Calculated properties

We ran LDA on Sc3LaP4 (Pm-3m, no. 221) and found that its Voigt–Reuss–Hill shear modulus is 58.06 GPa, its VRH-averaged elastic modulus E is 144.4 GPa, its maximum zone-centre phonon frequency ω_max of the modelled cell is 372.2 cm^-1, its ν (Hill average) is 0.244, its speed of sound (longitudinal, polycrystalline) is 6.436 km/s and its transverse wave speed cT in a polycrystalline solid is 3.747 km/s. We ran r2SCAN+rVV10 on Pa2CS3 (Ibam) and found that its E_form is -1.51 eV per atom. When ZnNaH3 (C2/c, no. 15) is calculated with r²SCAN, the shear elastic modulus is 14.8 GPa and the tensile modulus is 37 GPa. As measured, unstrained BP (F-43m) has a volume of 11.68 Å³/atom (diffraction). We ran GFN1-xTB (tight binding) on zinc-blende BP (under uniaxial strain of +2.4% in the [001] direction) and found that its cell volume per atom is 12.1 Å³ per atom. When NaCl-type ThN(001) (5.1 Å thick layer) is calculated with r²SCAN, the average nearest-neighbor distance is 2.246 angstrom, the extent of the slab's atomic coordinates along the surface normal is 2.655 angstrom and the separation of the closest pair of atoms is 2.246 angstrom. When antiperovskite CuMn3N is calculated with r²SCAN, the ρ is 6.60 g/cm^3, the cohesive energy is 4.00 eV per atom and the D(EF) is 0.29 per eV per atom. We ran r2SCAN+rVV10 on GeH3AsO6 (P1) and found that its theoretical Eg (direct) is 4.37 eV. When Pb3Pt (Cmcm, no. 63) is calculated with r²SCAN, the ρ is 12.62 g/cm^3, the E_compound − E_competing phases is 26 meV/atom, the cohesive energy is 3.70 eV per atom and the D(EF) is 0.43 per eV per atom. Experiment gives SO3 (Pna21) a volume of 14.34 Å³/atom (diffraction). When SO3 (Cc, no. 9) is calculated with r²SCAN, the cell volume per atom is 13.9 Å³ per atom. Experimentally, GeSe2 (amorphous) has an optical gap of 2.24 eV (298 K, approximate). We ran LDA on cristobalite-like GeSe2 (I-42d) (remark: doubtful: it relaxed to a cell whose proportions differ from the given one's by over 8%) and found that its theoretical VBM–CBM gap is 1.00 eV. When Bi4OI (P-3m1) is calculated with r2SCAN+rVV10, the E_form is -0.44 eV per atom. In experiments on Hf0.5Zr0.5O2 (ferroelectric orthorhombic, Pca21), the static permittivity is 40 (film, 10 nm, C-V measurement). When ordered Hf0.5Zr0.5O2 (P-4m2, no. 115) is calculated with PBE, the static dielectric constant κ is 137.9. Experiment gives CoMg2H5 (P4/nmm) a formation enthalpy of -215 kJ/mol. When CoMg2H5 (I4mm, no. 107) is calculated with r²SCAN, the E_form is -0.29 eV per atom. When HgAg2Br4 (I-4, no. 82) is calculated with r²SCAN, the E_form is -0.47 eV per atom. When GaRe (P4/nmm, no. 129) is calculated with PBE, the ρ is 14.51 g/cm^3, the E_compound − E_competing phases is 54 meV/atom, the cohesive energy is 5.25 eV per atom and the D(EF) is 0.18 per eV per atom. When ZrSeO3F2 (Pnma, no. 62) is calculated with r²SCAN, the ρ is 4.27 g/cm^3, the E_compound − E_competing phases is 3 meV/atom and the cohesive energy is 5.23 eV per atom.